PdNi3Zr2HfAs4 in Pm, monoclinic
functional: r2SCAN
Fermi-level density of states: 0.13 per eV per atom

ZnIrCoTi in F-43m, cubic
functional: r2SCAN
⟨q_Bader⟩(Ti): 1.51 e
⟨q_Bader⟩(Co): -0.23 e
⟨q_Bader⟩(Ir): -1.56 e
⟨q_Bader⟩(Zn): 0.28 e

HfGe2 in Cmcm
functional: r2SCAN
zero-point volume expansion: 0.36 % of volume
volume V at T = 300 K: 17.98 Å³ per atom
density at 300 K: 9.97 g/cm^3
static bulk modulus: 119 GPa
bulk modulus B at 0 K: 118 GPa
bulk modulus B at 300 K: 115 GPa
experimental value: volume 18.03 Å³/atom (diffraction)

Be0.8Ta0.2O1.11N0.12/Ge insulator-semiconductor interface
functional: r2SCAN with hybrid band edges
remark: a learned potential made the glass; this method failed its lab check
conduction-band edge of Be0.8Ta0.2O1.11N0.12 above that of Ge: 2.541 eV
valence-band edge of Ge above that of Be0.8Ta0.2O1.11N0.12: 2.804 eV

SnMn2AgSe4 in I-42m, tetragonal
functional: r2SCAN+rVV10
DOS at EF with SOC: 0.03 per eV per atom

La5CaSe8 in I-4, tetragonal
functional: r2SCAN+rVV10
ΔHf: -2.33 eV atom⁻¹

AgAu2In2 in P-3m1, trigonal
functional: PBEsol
lowest zone-center optical phonon frequency (negative if imaginary): 47.74 cm-1

Au3PdLa4 in Pmm2, orthorhombic
functional: r2SCAN
lightness in the CIE L*a*b* color space: 78
a*: 1
CIE b*: 14
C*ab: 14

amorphous As0.2Sb0.11Te0.69
functional: r2SCAN with HSE06's shift
remark: a learned potential made the glass
n (λ = 1550 nm): 4.820

(11-20)-oriented Al2In2AsSb3 surface in P3m1, trigonal, 11.0 Å film
functional: PBEsol
specific surface energy: 0.47 J/m2

MgZn5O6 in C222
functional: vdW-DF-cx
harmonic mean of the directional hole effective masses: 0.573 m_e

GaSe in C2/m, Br on Se's site, site 4i at 0.04 0 0.33
functional: r2SCAN+rVV10 with HSE06 band edges
(-1/+1) thermodynamic transition level above the valence band edge: 1.57 eV
(-1/+1) thermodynamic transition level below the conduction band edge: 0.59 eV

In4S in I4/m, (321) surface
functional: r2SCAN+rVV10
specific surface energy: 0.43 J/m2

Al2AgO3Cl in Cm, monoclinic
functional: HSE06
lowest zone-center optical phonon frequency (negative if imaginary): 32.52 cm-1

Sr4NiSb3O12 in Im-3m
functional: r2SCAN+U
modulus of rigidity (G): 85.1 GPa
E-modulus: 214 GPa
Poisson ratio: 0.26
crystal density: 6.07 g/cm^3
bulk modulus of elasticity: 148 GPa
universal anisotropic index: 0.03

GaInAg2S4 in I-4, tetragonal, N at the S position
functional: DD-RSH-CAM
(-1/0) thermodynamic transition level above the valence band edge: 1.04 eV
(-1/0) thermodynamic transition level below the conduction band edge: 1.30 eV

Al5MgY6 in Cmmm, orthorhombic
functional: r2SCAN
plasma energy ħω_p: 3.0 eV
Fermi velocity vF (rms): 0.47 ×10⁶ m/s
electronic density of states N(EF) for both spin directions: 0.36 per eV per atom
λe-ph: 0.19
electron-phonon coupling parameter for transport: 0.21
energy below which phonons contribute 50% of the transport coupling constant λtr: 15 meV

Co2Cu5 in Immm, (100) surface, 4.9 Å film
functional: PBEsol
maximum local spin moment: 1.728 μ_B

(11-20)-oriented skutterudite Co2Ge3S3 surface, top layer a half-occupied layer of S, then Ge2S2, from the bulk band edges
functional: r2SCAN
surface electron affinity χ: 4.14 eV

PuSrO4 in R-3m, rhombohedral, P at the O position (4-fold site), 1 in 16
functional: HSE06
total spin moment ms of the cell: 7 μ_B

(21-30)-oriented Mn3Hf2Ge surface in P63/mmc, hexagonal
functional: r2SCAN
specific surface energy: 1.94 J/m2

MoFrBr6 in C2/c, monoclinic
functional: r2SCAN+U+rVV10
CBM effective mass: 1.90 m_e

Lu4Zr3O12 in P-1
functional: r2SCAN
average volume per atom: 12.7 Å³ per atom

NaF (100)/MgTe (10-10), coincidence cell 2
functional: r2SCAN+rVV10 with HSE06 band edges
valence-band edge of NaF above that of MgTe: -4.83 eV
conduction-band edge of NaF above that of MgTe: 0.895 eV